1. Y2Zr2N3 (yttrium zirconium nitride) [R-3m]: GGA-PBEsol (remark: the magnetic order is undecided) maximum magnetic moment on an individual atom 0.04 Bohr magnetons, saturation magnetisation μ_0M_s 0.04 T, magnitude of the spin polarisation P at the Fermi energy 21 %
2. NbVO4 (niobium vanadium oxide) [I4_1md]: r²SCAN calculated band gap 0.4 eV
3. BaIrIn4 [Pmma], electrons: HSE06+SOC S (300 K, doping 1e+18 cm⁻³) 5 uV/K, S (300 K, doping 1e+19 cm⁻³) 5 uV/K, S (300 K, doping 1e+20 cm⁻³) 5 uV/K, S (300 K, doping 1e+21 cm⁻³) 4 uV/K
4. TcC5O5Br [Pnma]: r2SCAN+rVV10 Vzz(Tc) 7.91 ×10²¹ V/m², quadrupole asymmetry parameter for technetium 0.04, magnitude of CQ(Tc) 24.7 MHz, Tc NQR frequency ν_NQR (highest line) 4.11 MHz, Vzz(Br) 38.9 ×10²¹ V/m², quadrupole asymmetry parameter for bromine 0.10
5. copper(II) oxide [I4/m]: r²SCAN K/G 2.20, longitudinal elastic wave velocity (vl) 5.22 km s⁻¹, vt 2.78 km s⁻¹, mean sound speed 3.10 km s⁻¹, Debye temperature (ΘD) 412 K, minimum lattice thermal conductivity 1.2 W/(m·K); vs lab value: CuO (C2/c): Debye temperature = 390 K (calorimetric, low-temperature heat capacity)
6. VNi6Pt5 intermetallic [Immm]: r²SCAN mean Bader atomic volume of vanadium 9.2 Å3, mean Bader atomic volume of nickel 10.3 Å3, mean Bader atomic volume of platinum 16.6 Å3
7. Mg2Rh5B2As [P4/mbm]: r²SCAN unscreened plasma frequency 2.75 eV, root-mean-square Fermi velocity 3.08 ×10⁵ m/s, product of electrical resistivity ρ and carrier mean free path λ 22.3 ×10⁻¹⁶ Ω m², ħω_p,min 2.49 eV, Drude plasma energy (maximum over directions) 3.20 eV, ρλ along the most favorable axis 17.5 ×10⁻¹⁶ Ω m²
8. gamma-Ge3N4 [Fd-3m], S on N's site: r2SCAN with HSE06 band edges (remark: further charges may be stable) free-to-bound emission linewidth at 300 K (hole capture in charge state -1) 0.56 eV
9. ZnGaAlTeSe3 [P1]: r2SCAN+rVV10 mean Zn on-site force constant 93 N/m, mean Ga on-site force constant 151 N/m, mean Al on-site force constant 164 N/m, mean Te on-site force constant 131 N/m, mean Se on-site force constant 132 N/m
10. Hf2Pt2TlSb (hafnium platinum thallium antimonide) [I-42d]: HSE06 calculated band gap 1.1 eV
11. B-tantalum(V) oxide, Al_i: r2SCAN with HSE06 band edges (remark: further charges may be stable) ε(+2/+3) − Ev 3.98 eV, Ec − ε(+2/+3) 0.71 eV
12. FeCoAl12 [Amm2]: r²SCAN average net Bader charge per Fe atom -4.74 e, average net Bader charge per Co atom -4.52 e, average net Bader charge per Al atom 0.77 e
13. Ir3Ga intermetallic [P4/mmm]: GGA-PBEsol ρλ perpendicular to the c-axis 6.366 10⁻¹⁶ Ω m², product of resistivity and electron mean free path along the c direction 8.722 10⁻¹⁶ Ω m², VRH Poisson's ratio 0.332, longitudinal acoustic velocity (polycrystalline average) 4.841 km s⁻¹, shear sound speed (polycrystalline) 2.431 km s⁻¹, elastic Debye temperature θD 336.7 K
14. YCrPoO6 [P-31c]: r²SCAN E_hull 136 meV per atom, cohesive energy per atom 5.10 eV/atom, D_calc 6.38 g/cm^3, formation energy per atom including spin-orbit coupling -2.038 eV/atom
15. C10H18O4Pb [P-1], valence-band holes: HSE06+SOC S (900 K, doping 1e+18 cm⁻³) 718 uV/K, S (900 K, doping 1e+19 cm⁻³) 519 uV/K, S (900 K, doping 1e+20 cm⁻³) 320 uV/K, S (900 K, doping 1e+21 cm⁻³) 115 uV/K
16. Pb0.75Cr0.25S [Fm-3m], random alloy: r2SCAN+rVV10 ΔE_mix 89.8 meV per atom, interaction parameter Ω 0.958 eV per shared site, D_calc 6.92 g/cm^3, unit-cell volume increase over the Vegard value 3.2 %
17. ScRh2Cu intermetallic [P4/mmm]: r²SCAN formation enthalpy -0.6 eV/atom
18. Pt5Al3 intermetallic [Pbam]: r²SCAN shear modulus G 71 GPa, Young's modulus of elasticity 192.6 GPa
19. C12H12Br2CuN2O3 [P-1]: r2SCAN+rVV10 minimum H–O interatomic distance 0.98 Å, minimum H–C interatomic distance 1.08 Å, minimum N–C interatomic distance 1.34 Å, nearest-neighbour spacing d(C–C) 1.38 Å, minimum C–O interatomic distance 1.39 Å, minimum C–Br interatomic distance 1.89 Å
20. β-AgVO3 [Cm], C on O's site, site 2a at 0.43 0 0.85: r2SCAN with HSE06 band edges 300 K emission peak width (FWHM) for capture of a CBM electron by the +2 charge state 0.42 eV
21. CuAs2O6 [C2/c]: r²SCAN electron density-of-states effective mass 5.9 m_e, conduction band effective density of states Nc at 300 K 3.6e+20 per cm³, ΔE to next CB (same spin) 1.01 eV, effective mass (holes) 2.4 m_e, density-of-states mass md* for holes 3.5 m_e, 300 K effective density of valence-band states NV 1.6e+20 per cm³
22. Ca5Se4Te [I4/m]: r²SCAN length of lattice vector a 9.525 Å, c-axis length 6.043 Å
23. Y6MnSb2 [P-62m]: r2SCAN+rVV10 calculated SOC-corrected band gap 0.00 eV
24. La2AuSe (lanthanum gold selenide) [Cmcm]: r2SCAN+rVV10 volume-specific absorption cross-section σ_abs/V of a small sphere in H₂O (400–700 nm) 32 μm²/μm³, volume-specific absorption cross-section σ_abs/V of a small sphere in H₂O (700–1350 nm) 7.6 μm²/μm³
25. Ca2MgIr3 [P63/mmc]: r²SCAN calculated band gap 0.0 eV
26. La23RuO24(O2)12 [Pm]: r²SCAN atomic volume 15 Å³/atom
27. CaPdP (calcium palladium phosphide) [I4_1md]: r²SCAN interband contribution to ε2 at 3 eV 7.6, interband contribution to ε2 at 5 eV 5.4
28. PdNi2Si2 (palladium nickel silicide) [P4/mbm], neutral v_Si, 30 atoms/cell: HISS density of states within about 0.4 eV of the Fermi energy 0.198 states/eV per atom
29. Ta3Mo2Pd intermetallic [P4/mmm]: r²SCAN worst-axis ρ0λ 11.7 ×10⁻¹⁶ Ω m²
30. MgBeTe2 (magnesium beryllium telluride) [Pmn2_1]: r²SCAN refractive index for light polarized along the a axis 2.438, refractive index for light polarized along the b axis 2.449, n (E ∥ c) 2.432
31. MnCo2Ni9 intermetallic [P4/mmm]: r²SCAN formation enthalpy -0.1 eV/atom
32. Hf4Ru3Ir intermetallic [I4/mmm]: r²SCAN interband contribution to ε2 at 0.5 eV 56, interband contribution to ε2 at 0.75 eV 30, interband contribution to ε2 at 1 eV 22, interband contribution to ε2 at 1.25 eV 19, interband contribution to ε2 at 1.5 eV 17, interband contribution to ε2 at 2 eV 19